Computed values

Crystal	Space group	Case	Method	Remark	Result	measured
Na2Si2O5	Cmme	-	r²SCAN	-	density ρ 2.33 g/cm^3; ΔE vs. competing phases 33 meV/atom; cohesive energy per atom 5.55 eV atom⁻¹	Na2Si2O5 (phase not stated): density 2.496 g/cm³
CuInS2	#65	-	HSE06	-	computed direct band gap 1.07 eV	CuInS2 (chalcopyrite, I-42d): band gap 1.55 eV (single crystal, optical absorption)
Cd2Be4S3Se3	P3m1	-	PET-MAD-S 1.6 (machine-learned potential)	-	formation energy -0.90 eV atom⁻¹	-
Lu2FeAl3	R-3m	-	r²SCAN+DMFT at 600 K with a fixed double counting, paramagnetic	-	band gap of the paramagnetic state from DMFT 0.0 eV; DMFT instantaneous local magnetic moment 1.96 μB; long-time local moment from DMFT 0.95 μB	-
ScTiGe	#139	-	r²SCAN	-	Curie temperature 296 K; bandwidth of the spin-wave dispersion 582 meV	-
TlPbI2Br	#63	-	r²SCAN+rVV10	-	energy above the convex hull 3 meV/atom; cohesive energy per atom 2.80 eV atom⁻¹; density ρ 6.45 g/cm^3; formation energy with SOC -0.744 eV atom⁻¹	-
I4/mmm Rb2HgO2(001) on F-43m CdS(100)	-	-	r²SCAN+rVV10 with HSE06 band edges	-	barrier height for holes going from the film to the substrate -0.28 eV; barrier height for electrons going from the substrate to the film 1.00 eV	-
SnSi2Ge3	I-4m2	-2% uniaxial strain along [001]	GFN1-xTB (tight binding)	-	cell volume per atom 24.4 A^3/atom	-
Na3CrH6	#148	-	r²SCAN	-	cell volume per atom 11.2 A^3/atom	-
Ba2CaIn2Sb4	C2/m	-	PBEsol	without LO-TO splitting	highest-frequency Γ mode without LO–TO splitting 168 cm-1	-
SrAg2F8	#97	-	r²SCAN	-	dNN(Ag–F) 1.92 angstrom; dNN(Sr–F) 2.51 angstrom	-
Tl2NpI2Br4	#12	-	r²SCAN+rVV10	-	cell volume per atom 36.6 A^3/atom	-
LaPdGe2Si	I4mm	-	r²SCAN	-	lattice parameter a 4.479 angstrom; lattice constant c 9.753 angstrom; density ρ 7.105 g/cm^3; average nearest-neighbor distance 2.609 angstrom	-
SrPdZnGe2	#119	-	r²SCAN	-	interband ε2 at 3 eV 16; interband ε2 at 5 eV 6.9	-
Rb4Br3F	P2/c	-	r²SCAN+rVV10 shifted to the HSE06 gap	-	refractive index in the long-wavelength limit 1.58; ion-clamped dielectric constant 2.50; optical constant n at 589 nm 1.60; birefringence in the long-wavelength limit 0.007; optical birefringence at 589 nm 0.007; Abbe no. 41	-
Ba2Sb	#139	-	r²SCAN+rVV10	-	C_abs/V of a small sphere in water (400–700 nm) 12 μm²/μm³; C_abs/V of a small sphere in water (700–1350 nm) 5.2 μm²/μm³	-
Ca2UF8	I4/mmm	-	HSE06	-	largest unsigned sphere-projected magnetic moment among uranium sites 1.72 μB	-
IrCu2	#12	-	r²SCAN	-	electronic density of states near the Fermi level (within about 0.2 eV) 1.129 states/eV per atom	-
Np2PON	#156	-	HSE06	-	computed band gap 1.31 eV	-
SbO(AsO4)	#15	positive charge carriers (holes)	r²SCAN + spin-orbit coupling	-	maximum PF/τ at 300 K 14 ×10¹⁰ W/(m K² s); maximum PF/τ at 600 K 16 ×10¹⁰ W/(m K² s); maximum PF/τ at 900 K 16 ×10¹⁰ W/(m K² s)	-
AlB2-type MgB2	#191	-	r²SCAN	-	cell volume per atom 9.6 A^3/atom	volume 9.68 Å³/atom (diffraction)
Au (001) on a Ga2O3 (100) (β-gallia structure) substrate	-	-	r²SCAN+rVV10 with HSE06 band edges	-	n-type Schottky barrier 0.99 eV	Au on Ga2O3: Schottky barrier for electrons 1.38 eV (film, XPS)
Hf3PtCu2Zn3	#189	-	PBEsol	-	cell volume per atom 15.9 A^3/atom	-
BeTe	R-3m	-	r²SCAN+rVV10	-	Bader volume averaged over Be sites 2.9 Å3; Bader volume averaged over Te sites 47.1 Å3	-
2H-WS2	-	P_S center	r²SCAN+rVV10 with HSE06 band edges	-	acceptor level (0/−) above Ev 0.09 eV; acceptor level (0/−) below Ec 1.48 eV	-
BiSiTe3	#148	Se_Te center, defect formation energy minimized over growth conditions	r²SCAN+rVV10 with HSE06 band edges	-	formation energy at the VBM for charge state 0 0.08 eV; formation energy at the VBM for charge state -2 3.07 eV	-
CuAu-ordered GaAlAs2	-	-	HSE06	-	computed band gap 1.84 eV	-
zinc-blende BeS	F-43m	Co substituting for Be, 1 in 27	DSH	-	M_tot per cell 3 μB; maximum local spin moment 2.679 μB	-
orthorhombic perovskite ScAlO3	-	F_O center, Wyckoff 4c, x = 0.46, y = 0.25, z = 0.62, in the chemical potential limit that most favors the defect	r²SCAN with HSE06 band edges	further charges may be stable	formation energy at the VBM for charge state +1 -3.69 eV; formation energy at the VBM for charge state 0 1.92 eV	-
Mg3S2Se	#8	-	WC	doubtful: it includes the strain energy of another functional's geometry	relative energy vs. Cc ordering 2.536 meV/atom	-
cubic KHgF3 (110) grown on tetragonal AlInP2 (112) [zincblende (110)]	-	-	r²SCAN+rVV10	-	work of separation 1.80 J m-2; shortest film–substrate distance 1.65 angstrom; interface dipole potential -0.238 eV	-
YLiO2	#194	-	PBEsol	-	computed band gap 3.35 eV	-